[r2SCAN+U] clinopyroxene MnCaSi2O6: bulk modulus = 107 GPa; vs measured: bulk modulus = 97.3 GPa (single crystal, high-pressure single-crystal X-ray diffraction)
[r2SCAN+rVV10] Fe4TeSe3 [Amm2, #38]: electron mass within layers = 2.4 m_e, electron density of states mass = 5.4 m_e, effective density of conduction states at 300 K = 3.2e+20 per cm³, distance to the next conduction band of its spin = 0.01 eV, hole mass = 1.7 m_e, hole mass within layers = 1.2 m_e
[r2SCAN+D3(BJ)-ATM] C18H8N4Se2 [C2/m, #12]: density of states within about 0.4 eV of the Fermi level = 0.122 states/eV per atom
[r2SCAN+U] EuIn2As2 [P63/mmc]: mean spins with what they induce (Eu) = 6.98 μB
[r2SCAN+SOC] Nb4MnRu5 [C2/m]: magnetic anisotropy constant = 0.30 MJ/m³, magnetic anisotropy energy = 0.29 meV per magnetic atom, magnetic anisotropy field = 3.5 T, magnetic hardness parameter = 2.90, bound on the energy product = 9 kJ/m³, spin magnetisation = 0.21 T
[PBEsol] Y2N [P-3m1, #164]: resistivity times mean free path, ρλ (in the basal plane) = 10.32 10⁻¹⁶ Ω m², resistivity times mean free path, ρλ (along c) = 18.61 10⁻¹⁶ Ω m²
[r2SCAN] YZn6Ga2 [P4/mmm]: electrons per atom (filled shells, Ga 4p) = 3.0, band centre from the Fermi level (filled shells, Ga 4p) = -3.47 eV
[r2SCAN+rVV10] As2Te5 [C2/m, #12]: field gradient Vzz (As) = -8.96 ×10²¹ V/m², field gradient's asymmetry (As) = 0.38, quadrupole coupling size (As) = 67.4 MHz, highest NQR line (As) = 34.5 MHz
[r2SCAN+U] NaU(SO4)2·H2O [P3221, #154]: electrons per atom (filled shells, U 6d) = 1.0, band centre from the valence band top (filled shells, U 6d) = -7.20 eV, electrons per atom (filled shells, U 5f) = 3.2, band centre from the valence band top (filled shells, U 5f) = -0.05 eV, electrons per atom (filled shells, H 1s) = 0.3, band centre from the valence band top (filled shells, H 1s) = -10.26 eV
[r2SCAN+rVV10] In2GeSe4 [C2/m], (110) surface, ending in Se over In: tensile surface stress averaged over directions = -0.3 N/m
[r2SCAN+U] MnAg2F6 [C2/m, #12]: volume = 13.5 Å³/atom
[r2SCAN+rVV10] Cmcm HfSi2(010) on I4/mmm Ba2SnO4(001): shortest distance across = 1.63 Å, interface dipole = 3.25 eV